Computed values

We ran PBEsol on monoclinic Ga3Si5Zr4 (Cm, No. 8) and found that its θD from elastic constants is 506.1 K. When triclinic CoLi2O4Rb2 (P-1, No. 2) is calculated with r2SCAN+U, the mh* along b is 3.5 m0. We ran BEEF-vdW on monoclinic Cr2N4NbTi (P2/m, No. 10) (collinear up-up-down state) and found that its net magnetization is 0.15 μB/atom. When In6Se7 (P21/m) is calculated with r2SCAN with spin–orbit coupling (remark: The undoped crystal's own electrons and holes change the coefficient by 10 μV/K or more up to 10¹⁹ per cm³ at 300 K, up to 10¹⁹ at 600 K and up to 10²⁰ at 900 K, and the second set's often at heavier doping and lower temperature too. Those values, of which some even have their sign reversed, hang on the gap, and on giving electrons and holes the same relaxation time. r2SCAN usually makes a gap too narrow. HSE06 gives these bands a gap of 0.30 eV), the σ/τ (undoped, 300 K) is 0.23 ×10¹⁸ per Ω m s, the σ/τ (undoped, 600 K) is 1.1 ×10¹⁸ per Ω m s and the σ/τ (undoped, 900 K) is 2.6 ×10¹⁸ per Ω m s. We ran r2SCAN on tetragonal AlGaTi4 (P4/mmm, No. 123) and found that its g(EF) is 0.55 per eV per atom. When a-SbTe (atomic ratio Sb:Te = 41:59) is calculated with r2SCAN+rVV10 (remark: a learned potential made the glass), the harmonic lattice specific heat CV at 100 K is 0.169 kJ/(kg K), the harmonic lattice specific heat CV at 150 K is 0.184 kJ/(kg K), the harmonic lattice specific heat CV at 200 K is 0.191 kJ/(kg K), the harmonic lattice specific heat CV at 250 K is 0.193 kJ/(kg K), the harmonic lattice specific heat CV at 300 K is 0.195 kJ/(kg K) and the harmonic lattice specific heat CV at 400 K is 0.197 kJ/(kg K). We ran HSE06 on tetragonal CuPd (P4/mmm, No. 123) (lattice fixed to that of AuCu) and found that its average DOS within approximately ±0.2 eV of the Fermi level is 0.305 states/eV per atom and its mean Fermi speed is 10.09 10⁵ m/s. We ran r2SCAN+U on monoclinic As2MnO7Zn (P2_1/c, No. 14) and found that its energy offset ΔE to the next same-spin valence band is 0.06 eV. We ran r2SCAN on cubic In2Ni (Fm-3m, No. 225) and found that its 11 component of the elastic stiffness tensor in Voigt notation is 153 GPa, its 12 component of the elastic stiffness tensor in Voigt notation is 62.0 GPa and its 44 component of the elastic stiffness tensor in Voigt notation is 37.6 GPa. We ran r2SCAN with HSE06 band edges on S_P in γ-MnP4 (Wyckoff position 4a at (0.2, 0.25, 0.44), chemical potentials most favourable to the defect) (remark: further charges may be stable) and found that its energy of formation for net charge +1 with the electron chemical potential at the VBM is 0.23 eV and its energy of formation for net charge 0 with the electron chemical potential at the VBM is 1.30 eV. When orthorhombic CaPt2SrZn (Imm2, No. 44) is calculated with r2SCAN, the volume is 22.1 Å³ per atom. We ran r2SCAN on TiCuAu2 (Pmmn) and found that its ħω_p is 4.07 eV, its r.m.s. Fermi speed is 4.05 ×10⁵ m/s, its bulk resistivity × electron mean free path is 13.1 ×10⁻¹⁶ Ω m², its minimum plasma frequency is 3.41 eV, its maximum Drude plasma frequency is 4.91 eV and its resistivity scaling figure of merit ρλ for the best axis is 9.03 ×10⁻¹⁶ Ω m². When Dy on In's site in Ra2In2O5 (Ima2) (site 4a at 0 0 0.5, in the growth that favours it most) is calculated with r2SCAN with HSE06 band edges (remark: Its formation energy is below zero at every Fermi level, so either the crystal takes up this defect in bulk, or a competing phase that would limit it isn't listed), the formation energy with the Fermi level at midgap is -0.34 eV. Experiment gives HfO3Pb (perovskite, Pbam) a band gap of 3.4 eV (optical measurement). When rhombohedral HfO3Pb (R-3, No. 148) is calculated with HSE06+D3, the computed electronic band gap is 3.90 eV. When a neutral Te-on-Cl antisite in SbTeCl (P3m1) (27-atom cell) is calculated with rVV10 (remark: doubtful: the moment doesn't fit the electron count, so bands are partly filled on this k-mesh), the net spin magnetic moment per cell is 0.748 μ_B and the largest on-site spin moment is 0.229 μ_B. When cubic Bi12NbO20 (I23, No. 197) is calculated with r2SCAN+rVV10, the Wulff shape flatness is 1, the elongation of the Wulff shape is 1 and the 5 nm particle formation energy is -1.407 eV per atom. When monoclinic Ag2F8HgTc (P2/m, No. 10) is calculated with r2SCAN, the mh* along b is 2.5 m0 and the effective mass of holes at an angle of 8° to [101] is 31 m0. We ran PBEsol on hexagonal As12Ni16Y5Zr3 (P-62m, No. 189) and found that its superconducting gap Δ is 0.033 meV, its London magnetic penetration depth is 150 nm, its coherence length is 690 nm, its electronic heat capacity coefficient renormalised by electron-phonon coupling is 68 mJ/(K² mol of formula units), its DOS at EF summed over both spin channels is 0.58 per eV per atom and its plasma frequency ωp is 1.5 eV. We ran PBEsol on monoclinic Ca3La4Mg3 (P2/m, No. 10) and found that its a-axis lattice constant is 5.766 angstrom, its b-axis lattice constant is 3.761 angstrom, its cell parameter along the c axis is 14.90 angstrom and its ∠(a, c) of the conventional cell is 96.73 °. When tetragonal Cr3FeRh4 (I4/mmm, No. 139) is calculated with r2SCAN, the slope of ln(magnetic moment) vs. ln(volume) is 1.13 and the modulus of hydrostatic compression is 190 GPa. When Ag2Ga3Al4 (C2/m) is calculated with r2SCAN, the volume is 16.6 Å³ per atom. We ran r2SCAN+rVV10 on monoclinic F6H6O2Zr (C2/c, No. 15) and found that its ΔHf is -2.29 eV per atom. We ran PET-OMat-S (machine-learned potential) on cubic AgCaGaLa (F-43m, No. 216) (lattice fixed to that of CaLaCuGa) and found that its lowest zone-center optical phonon frequency (negative if imaginary) is 84.87 cm^-1. We ran r2SCAN on tetragonal Pd3Pt (I4/mmm, No. 139) and found that its average volume of palladium atoms by Bader partitioning is 14.4 Å³ and its average volume of platinum atoms by Bader partitioning is 16.9 Å³.